First-principles data

Within DFT (PBEsol), CsK2OCl (P4/mbm) is found to have an enthalpy of formation of -1.41 eV per atom. CdInAsS (R3m) was studied in DFT (r2SCAN), where its enthalpy of formation equals -0.58 eV per atom. linnaeite (tricobalt tetrasulfide) was studied in PET-OMATPES (a learned potential that was trained on r²SCAN), at its own relaxed structure and not DFT's, where its enthalpy of formation equals -0.51 eV per atom. Experiment gives Co3S4 (Fd-3m) a formation enthalpy of -360 kJ/mol (298 K, thermochemical tables). Ta3Nb6Mo (P21/m) was studied in DFT (r2SCAN), where its enthalpy of formation equals -0.03 eV per atom. Hf2Pd3CuAl2 (P3m1) was studied in DFT (r2SCAN), where its enthalpy of formation equals -0.72 eV per atom. CsBeP (P-6m2) was studied in DFT (r2SCAN), where its enthalpy of formation equals -0.46 eV per atom. Within SG4, ordered InP0.8Sb0.2 (Imm2) is found to have an enthalpy of formation of -0.10 eV per atom. Ti3Ga4 (Immm) was studied in SG4, where its enthalpy of formation equals -0.47 eV per atom.